| Compound | Symmetry | Case | lab value | Method | Remark | Result |
|---|---|---|---|---|---|---|
| Mg3PdAl3Sn2 | P-62m | - | - | r²SCAN | - | electrons per atom (filled shells, Sn 5p) 3.6; band centre from the Fermi level (filled shells, Sn 5p) -2.92 eV |
| V<sub>2</sub>NbB<sub>4</sub> | #71 | (112) face | - | r²SCAN | - | work function 4.65 eV |
| TaPb<sub>2</sub>ScO<sub>6</sub> | #87 | - | - | MACE-MPA-0+D3(BJ) (machine-learned potential) | - | volume 13.5 Å³ per atom |
| Sr<sub>2</sub>BN<sub>2</sub>F | #62 | - | Sr2BN2F (orthorhombic): density = 3.933 g/cm³ (X-ray density) | r²SCAN | - | density 3.94 g/cm³; energy above competing phases -18 meV/atom; cohesive energy 5.42 eV/atom |
| C<sub>9</sub>H<sub>8</sub>O<sub>2</sub>S | #4 | - | - | r2SCAN+rVV10 | - | field gradient Vzz (S) -2.04 ×10²¹ V/m²; field gradient's asymmetry (S) 0.12; quadrupole coupling size (S) 3.43 MHz; highest NQR line (S) 1.72 MHz |
| Mn<sub>4</sub>Sr<sub>7</sub>O<sub>13</sub> | #14 | - | - | r2SCAN+U | - | elastic constant (C46) 2.5 GPa |
| K2Ge3Br8 | C2/m | - | - | r2SCAN+rVV10 | - | distance to the next valence band 0.02 eV |
| Mo<sub>3</sub>Bi<sub>10</sub>O<sub>24</sub> | #5 | p-type carriers | - | HSE06 + spin-orbit coupling | The holes are so heavy that they may hop rather than move in bands, which the calculation assumes | highest power factor over relaxation time (300 K) 4.2 ×10¹⁰ W/(m K² s); highest power factor over relaxation time (600 K) 6.3 ×10¹⁰ W/(m K² s); highest power factor over relaxation time (900 K) 7.7 ×10¹⁰ W/(m K² s) |
| KAlP4O12 | C2/m | at 300 K | - | r²SCAN | - | lattice thermal conductivity within one 100 nm grain (b) 1.1 W/(m K) |
| Cu<sub>2</sub>ZnSi<sub>0.625</sub>Sn<sub>0.375</sub>S<sub>4</sub> | #31 | substitutionally disordered alloy | - | HSE06 | - | calculated band gap 1.90 eV |
| Al<sub>2</sub>MoTi<sub>3</sub> | #164 | - | - | r²SCAN | - | formation energy -0.42 eV per atom |
| Ga<sub>11</sub>Cs<sub>8</sub>Cl | #167 | - | - | r²SCAN | - | gap slope with pressure -33.1 meV/GPa; calculated gap slope with log volume 0.45 eV; calculated least direct gap slope with log volume 0.02 eV; hydrostatic bulk modulus 13.7 GPa |
| tetragonal ErB₂C₂ | No. 127 | - | - | r²SCAN | - | colour CIELAB (L*) 61; colour CIELAB (a*) 17; colour CIELAB (b*) 14; colour CIELAB (C*) 22 |
| VF<sub>4</sub> | #12 | - | - | r2SCAN+U+rVV10 | - | mean spins with what they induce (V) 1 μB |
| I2O5 | P21/c | at 300 K | - | r2SCAN+rVV10 | - | frequency below which heat is carried in 100 nm grains (50%) 50 cm-1; frequency below which heat is carried in 100 nm grains (90%) 315 cm-1 |
| Y<sub>2</sub>SrO<sub>4</sub> | #63 | (100) face, outermost layer Y2SrO4, subsurface Y2SrO4, from the bulk band edges | - | r²SCAN | - | surface electron affinity 1.82 eV |
| SrRh6P4 | P-6m2 | - | - | r²SCAN | - | formation energy -0.86 eV per atom |
| SrFrAsO<sub>4</sub> | #11 | - | - | r²SCAN | - | electron density of states mass 0.41 m_e; effective density of conduction states at 300 K 6.6e+18 per cm³; distance to the next conduction band 1.89 eV; hole mass 13 m_e; hole density of states mass 11 m_e; effective density of valence states at 300 K 9.4e+20 per cm³ |
| Al2GeS4 | C2/m | - | - | r²SCAN | - | gap slope with pressure -34.7 meV/GPa; calculated gap slope with log volume 2.38 eV; calculated least direct gap slope with log volume 5.02 eV; hydrostatic bulk modulus 68.5 GPa |
| Pr21Fe8C12Bi7 | Fm-3m | - | volume = 22.19 Å³/atom (293 K, diffraction) | r²SCAN | - | volume 23.0 Å³ per atom |
| Mg<sub>5</sub>YCa<sub>2</sub> | #139 | - | - | r²SCAN | - | resistivity times mean free path along worst axis 16.4 ×10⁻¹⁶ Ω m² |
| Pd<sub>3</sub>Zn | #194 | - | - | GGA-PBEsol | - | volume 14.3 Å³ per atom |
| amorphous Ta89Y11 oxide | - | - | - | r2SCAN+rVV10 | a learned potential made the glass | harmonic heat capacity (100 K) 0.132 J/(g K); harmonic heat capacity (150 K) 0.193 J/(g K); harmonic heat capacity (200 K) 0.239 J/(g K); harmonic heat capacity (250 K) 0.274 J/(g K); harmonic heat capacity (300 K) 0.300 J/(g K); harmonic heat capacity (400 K) 0.335 J/(g K) |
| Pd<sub>9</sub>Co<sub>3</sub>Te<sub>8</sub> | #5 | - | - | r²SCAN | - | density 8.53 g/cm³; energy above competing phases 75 meV/atom; cohesive energy 3.71 eV/atom; states at Fermi level 0.38 per eV per atom |